{"compound": "ErMg(111) [Pm-3m]/In6WO12(0001) [R-3] interface", "method": "r²SCAN+rVV10", "remark": "this method failed a lab check: work of separation", "work per unit area to separate the interface into two free surfaces [J/m^2]": 3.04}
{"compound": "BaBi4O6Cl2", "space_group": "I4/mmm, no. 139", "method": "r²SCAN+rVV10", "color coordinate L*": 51, "CIELAB a*": 2, "CIELAB b* (+ yellow, − blue)": -2, "CIELAB chroma C*": 3}
{"compound": "SrAgF5", "space_group": "C2/c, no. 15", "method": "DFT (r2SCAN)", "vibrational free energy F_vib at T = 50 K [meV atom⁻¹]": 41, "vibrational free energy F_vib at T = 100 K [meV atom⁻¹]": 37, "vibrational free energy F_vib at T = 200 K [meV atom⁻¹]": 20, "vibrational free energy F_vib at T = 298 K [meV atom⁻¹]": -7, "vibrational free energy F_vib at T = 600 K [meV atom⁻¹]": -131, "vibrational free energy F_vib at T = 1000 K [meV atom⁻¹]": -353}
{"compound": "Na2PuBr6", "space_group": "Pnnm, no. 58", "method": "r²SCAN+U", "6d-projected electron count per Pu site in the occupied bands": 2.3, "5f-projected electron count per Pu site in the occupied bands": 4.9, "occupied Pu 5f band center relative to the valence band maximum [eV]": -1.75, "4p-projected electron count per Br site in the occupied bands": 5.4, "occupied Br 4p band center relative to the valence band maximum [eV]": -1.16}
{"compound": "BaZrGe2O7", "space_group": "C2", "method": "r²SCAN shifted to the HSE06 gap", "energy at which direct absorption first reaches 1 per micrometre [eV]": 5.88, "calculated blueshift of the absorption onset from the bandgap [eV]": 0.25, "energy at which direct absorption first reaches 10 per micrometre [eV]": 6.43, "α_dir(589 nm) [per μm]": 0.00, "ideal PCE at 0.5 μm absorber thickness (direct transitions only) [%]": 0.0}
{"compound": "1T-Gd2CCl2", "space_group": "P-3m1, no. 164", "method": "r²SCAN+rVV10", "E_f [eV atom⁻¹]": -1.76}
{"compound": "BeCdZn2S4", "space_group": "R3m", "system": "-3% biaxial strain in the (0001) plane", "method": "hybrid DFT (HSE06)", "calculated lowest direct bandgap [eV]": 2.611}
{"compound": "PbSe2O5", "space_group": "P21/c", "method": "DFT (r2SCAN)", "volume per atom [Å^3/atom]": 16.1, "experiment": "volume = 15.58 Å³/atom (295 K, diffraction)"}
{"compound": "Sr2Pd3SnGe4", "space_group": "P-4m2, no. 115", "method": "DFT (r2SCAN)", "mass per unit volume [g/cm³]": 7.21}
{"compound": "TlPbBiS3", "space_group": "P21/m, no. 11", "method": "r²SCAN+rVV10", "Bi NQCC (absolute value) [MHz]": 27.1, "highest ν_NQR(Bi) [MHz]": 4.31}
{"compound": "CuAl0.75In0.25Se2", "space_group": "I-42d, no. 122", "system": "random alloy", "method": "hybrid DFT (HSE06)", "calculated band gap including spin-orbit coupling [eV]": 1.75, "calculated band gap bowing parameter [eV]": 0.69}
{"compound": "Fe6CN2", "space_group": "C2/m", "method": "DFT (r2SCAN)", "d(log moment)/d(log volume)": 1.20, "bulk modulus [GPa]": 159}
{"compound": "BeHgS2", "space_group": "Pmc21", "method": "DFT-PBEsol", "lowest Γ-point phonon frequency excluding acoustic modes (imaginary reported as negative) [1/cm]": 30.51}
{"compound": "In2MoO6", "space_group": "P42/mnm, no. 136", "method": "r²SCAN+SOC", "remark": "The undoped crystal's own electrons and holes change the coefficient by 10 μV/K or more up to 10¹⁸ per cm³ at 900 K, and the second set's often at heavier doping and lower temperature too. Those values hang on the gap, and on giving electrons and holes the same relaxation time. r2SCAN usually makes a gap too narrow. HSE06 gives these bands a gap of 2.32 eV", "undoped conductivity σ divided by scattering time τ at 900 K [×10¹⁸ per Ω m s]": 0.0017}
{"compound": "ZnGeTeO6", "space_group": "P312, no. 149", "method": "DFT (r2SCAN)", "E_f [eV atom⁻¹]": -1.45}
{"compound": "Sc2Co3Pt", "space_group": "P63/mmc, no. 194", "method": "r²SCAN+SOC", "magnetic anisotropy constant K [MJ/m³]": 2.34, "anisotropy energy E_ani [meV per magnetic atom]": 0.43, "anisotropy field [T]": 13, "magnetic hardness parameter κ": 3.72, "upper limit of the energy product [kJ/m³]": 42, "spin magnetization μ₀M [T]": 0.46}
{"compound": "V6RhGa", "space_group": "Pm-3, no. 200", "method": "HISS", "lowest Γ-point phonon frequency excluding acoustic modes (imaginary reported as negative) [1/cm]": 131.7}
{"compound": "Ag2PbIrCl8", "space_group": "P2/m, no. 10", "method": "r²SCAN+rVV10", "magnetisation μ0M [T]": 0.035, "spin polarization at EF [%]": -40}
{"compound": "CaPtAs", "space_group": "I41md", "system": "(001) surface, ending in Pt over As, Ca and Pt", "method": "DFT (r2SCAN)", "workfunction [eV]": 4.99}
{"compound": "CuSc2InS4", "space_group": "Cmcm, no. 63", "method": "DFT (r2SCAN)", "minimum copper–sulfur bond distance d_min [Å]": 2.27, "minimum scandium–sulfur bond distance d_min [Å]": 2.57, "minimum indium–sulfur bond distance d_min [Å]": 2.96}
{"compound": "LiP5", "space_group": "Pna21", "system": "electrons", "method": "HSE06+SOC", "Seebeck coefficient α for a doping density of 1e+18/cm³ at 600 K [μV/K]": -605, "Seebeck coefficient α for a doping density of 1e+19/cm³ at 600 K [μV/K]": -407, "Seebeck coefficient α for a doping density of 1e+20/cm³ at 600 K [μV/K]": -220, "Seebeck coefficient α for a doping density of 1e+21/cm³ at 600 K [μV/K]": -98}
{"compound": "WHfS4", "space_group": "Cmm2, no. 35", "method": "DFT (LDA)", "remark": "doubtful: it includes the strain energy of another functional's geometry", "E_f [eV atom⁻¹]": -1.15}
{"compound": "Al4NP3", "space_group": "R3m", "method": "DFT (r2SCAN)", "average electron effective mass [mₑ]": 0.23}
{"compound": "Mg6RhAg", "space_group": "I4/mmm", "method": "hybrid DFT (HSE06)", "remark": "doubtful: it includes the strain energy of another functional's geometry", "E_f [eV atom⁻¹]": -0.24}